Calculated properties

Within r²SCAN, SiGe<sub>4</sub>C (P3m1) is found to have a volume of 18.7 Å3/atom.

Within r²SCAN, InSn<sub>4</sub>Bi (C2/m) is found to have a volume of 28.8 Å3/atom.

Within r2SCAN+rVV10, RbSnSeS<sub>2</sub> (P-1) is found to have a volume of 28.9 Å3/atom.

Within r²SCAN, Sr2TiGeO6 (Fm-3m) is found to have a volume of 11.4 Å3/atom.

ZnGa<sub>3</sub>Al<sub>4</sub> (Pmna) was studied in r²SCAN, where its volume equals 16.2 Å3/atom.

Within r²SCAN, Pd<sub>2</sub>AgSi<sub>4</sub> (R-3m) is found to have a volume of 16.6 Å3/atom.

Within r2SCAN+rVV10, CaY<sub>2</sub>Te<sub>3</sub> (P-3m1) is found to have a volume of 29.8 Å3/atom.

Within GGA-PBEsol, Sc9Al3N2 (P-3m1) is found to have a volume of 18.1 Å3/atom.

In experiments on NaCaMn2(HPO4)2(PO4) (C2/c), the volume is 11.26 Å³/atom (diffraction). Within r2SCAN+U, NaCaMn<sub>2</sub>(HPO<sub>4</sub>)<sub>2</sub>(PO<sub>4</sub>) (C2/c) is found to have a volume of 11.3 Å3/atom.

LiAg2AlF6 (Fm-3m) was studied in HSE, where its volume equals 11.5 Å3/atom.

Within r²SCAN, KSrBO<sub>3</sub> (P6<sub>3</sub>/mmc) is found to have a volume of 15.3 Å3/atom.

Hf<sub>4</sub>AlPb (I422) was studied in MACE-MPA-0 (machine-learned potential), where its volume equals 21.7 Å3/atom.

Sm<sub>4</sub>Pt<sub>3</sub>Zn (Pmm2) was studied in r²SCAN, where its volume equals 23.6 Å3/atom.

NaCl-type neptunium monoselenide was studied in r2SCAN+rVV10, where its volume equals 25.4 Å3/atom.

Sr<sub>2</sub>CuReO<sub>6</sub> (C2/m) was studied in r²SCAN, where its volume equals 12.6 Å3/atom.

Sr<sub>12</sub>Co<sub>10</sub>O<sub>27</sub> (P1) was studied in r2SCAN+U, where its volume equals 13.3 Å3/atom.

Within r²SCAN, Sc<sub>8</sub>As<sub>3</sub>Te<sub>4</sub>Se (R-3m) is found to have a volume of 22.9 Å3/atom.

Within PBEsol+D3(BJ), ordered Cd<sub>0.25</sub>Hg<sub>0.75</sub>S (R3m) (+0.8% [1-100] uniaxial strain) is found to have a volume of 24.8 Å3/atom.

Within r2SCAN+U, cubic double perovskite Sr<sub>2</sub>CrSbO<sub>6</sub> is found to have a volume of 12.3 Å3/atom.

Within r²SCAN, WFeRu<sub>2</sub> (P4/mmm) is found to have a volume of 13.7 Å3/atom.

Within BEEF-vdW, ordered WS<sub>1.25</sub>Se<sub>0.75</sub> (Pm) (remark: doubtful: it relaxed to a cell whose proportions differ from the given one's by over 8%) is found to have a volume of 21.6 Å3/atom.

Within WC, ordered CdSe<sub>0.5</sub>Te<sub>0.5</sub> (I-42d) is found to have a volume of 30.8 Å3/atom.

MgMnSnO<sub>4</sub> (Imma) was studied in r2SCAN+U, where its volume equals 12.0 Å3/atom.

In the lab, Na4MoO5 (P-1) shows a volume of 12.72 Å³/atom (diffraction). Na<sub>4</sub>MoO<sub>5</sub> (P-1) was studied in r²SCAN, where its volume equals 12.4 Å3/atom.

Within HSE, OsAsP (P2/m) is found to have a volume of 15.7 Å3/atom.

Measurements on unstrained MoO2 (P42/mnm) find a volume of 11.02 Å³/atom (diffraction). rutile MoO2 (P42/mnm) (-1.5% biaxial strain in the (110) plane) was studied in r²SCAN, where its volume equals 11.2 Å3/atom.

SbS (C2/m) was studied in optB86b-vdW, where its volume equals 26.2 Å3/atom.

Experiment gives unstrained Mg2V2O7 (P-1) a volume of 12.13 Å³/atom (diffraction). Within r²SCAN, triclinic magnesium pyrovanadate ((001) plane strained biaxially by +1.5%) is found to have a volume of 12.3 Å3/atom.

Within r2SCAN+rVV10, Y10Sb3Te3 (P-62m) is found to have a volume of 27.1 Å3/atom.

TiPtAl (P63/mmc) was studied in SevenNet-0 (machine-learned potential), where its volume equals 15.5 Å3/atom.

Within r²SCAN, SrAu<sub>6</sub>Ga<sub>2</sub> (C2/m) is found to have a volume of 20.7 Å3/atom.

MgSc<sub>2</sub>Al (Fm-3m) was studied in SG4, where its volume equals 20.4 Å3/atom.